monoclinic Al2SeS2 (space group Cc) was studied in r²SCAN+rVV10, where its ρ_calc equals 2.92 g/cm3, its signed distance to the hull of all other phases (positive above) equals 19 meV atom⁻¹ and its cohesive energy equals 4.42 eV atom⁻¹.

Within GGA-PBE, wurtzite BeS (space group P63mc) is found to have a calculated VBM–CBM gap of 3.7 eV. When BeS (F-43m) is measured, the band gap is 5.5 eV.

Within GGA-PBE, wurtzite lithium iodide is found to have an electron effective mass m* of 0.34 m_e.

Within HSE06 with spin-orbit coupling where it matters, cubic InTlI2 (space group Fm-3m) (carriers: electrons) is found to have an electron effective mass m* of 0.27 m_e.

Within r²SCAN, hexagonal Au2Ba (space group P6/mmm) is found to have an electrical resistivity of a square nanowire 8 nm wide at room temperature (r2SCAN) of 33.7 μΩ cm.

cubic cadmium sulfide (space group F-43m) (+2.4% (001) biaxial strain, out-of-plane dimension fixed) was studied in Stillinger-Weber (force field), where its energy relative to the unstrained structure equals 12.49 meV atom⁻¹ and its average in-plane stress (σxx + σyy)/2 (tensile > 0) equals 3.215 GPa.

CuPt-ordered InGaP2 (space group R3m) was studied in r²SCAN, where its hole conductivity effective mass (directional harmonic mean) equals 0.203 m_e.

monoclinic ordered Sn0.5Ge0.5I2 (space group P2_1/m) was studied in rev-vdW-DF2, where its ρ_calc equals 4.98 g/cm3 and its signed distance to the hull of all other phases (positive above) equals 41 meV atom⁻¹.

tetragonal Sn4TlRb2 (space group I4mm) was studied in GGA-PBE, where its ρ_calc equals 4.50 g/cm3, its signed distance to the hull of all other phases (positive above) equals 25 meV atom⁻¹ and its cohesive energy equals 2.50 eV atom⁻¹.

(NO2)ClF4 (space group I4/mcm) was studied in r²SCAN+D4, where its principal EFG component Vzz at Cl equals -74.55 10²¹ V/m², its asymmetry parameter of the electric field gradient at the chlorine site equals 0.00, its ³⁵Cl NQR frequency equals 73.64 MHz and its CQ(³⁵Cl) equals 147.28 MHz.

trigonal zirconium selenite (space group P-3) was studied in r²SCAN, where its magnetic moment equals 0.0 Bohr magnetons per atom.

monoclinic CuSe2Br (space group P2_1/c) was studied in HSE, where its calculated VBM–CBM gap equals 1.6 eV.

Within r²SCAN+rVV10, rhombohedral AcBa3As3 (space group R3c) is found to have a ρ_calc of 6.02 g/cm3 and a cohesive energy of 4.32 eV atom⁻¹.

scheelite-type BaMoO4 (space group I41/a) (at 3 GPa) was studied in GGA-PBEsol, where its atomic volume equals 16 Å³/atom. Measurements on BaMoO4 (I41/a) at ambient pressure find a volume of 16.67 Å³/atom (298 K, diffraction).

tetragonal TiMnO2F2 (space group I4_1md) was studied in r²SCAN+U, where its formation energy from the elements equals -3.1 eV atom⁻¹.

BaCrF4 (space group Fddd) was studied in r²SCAN+U, where its magnetic moment equals 0.7 Bohr magnetons per atom.

Within r²SCAN, averaged at 300 K, triclinic Si10O19 (space group P1) is found to have a direction-averaged hole mass of 0.88 m_e.

Within r²SCAN+rVV10, orthorhombic ZnYCsTe3 (space group Cmcm) is found to have a ρ_calc of 5.21 g/cm3, a signed distance to the hull of all other phases (positive above) of -20 meV atom⁻¹ and a cohesive energy of 3.70 eV atom⁻¹. Experimentally, it has a density of 5.229 g/cm³ (orthorhombic, 153 K, calculated from X-ray cell).

An isolated sheet of tetragonal BiSrS2F (space group P4/nmm) (2 monolayers) was studied in rev-vdW-DF2, where its energy of cleavage equals 0.6 J m⁻².

hexagonal Cs2GeIF5 (space group P-6) was studied in r²SCANh, where its calculated VBM–CBM gap equals 4.1 eV.

tetragonal FeBa3SbO7 (space group I4mm) was studied in r²SCAN+U, where its atomic volume equals 15 Å³/atom.

tetragonal RuCuAgTi (space group P4mm) was studied in r²SCAN, where its DOS within ~0.2 eV of EF equals 0.301 states/eV per atom and its Fermi-surface average of vF equals 4.041 10⁵ m/s.

tetragonal Tl2Hg2K (space group I4/mmm) was studied in PBEsol with the coupling to phonons, with spin-orbit coupling, where its Sommerfeld constant γ calculated with spin-orbit interaction equals 14.12 mJ/(mol K²).

Within r²SCAN, cubic gold (space group Fm-3m) (under biaxial strain of +1.5% in the (110) plane) is found to have an atomic volume of 18 Å³/atom. In the lab, unstrained Au (Fm-3m) shows a volume of 16.88 Å³/atom (293 K, diffraction).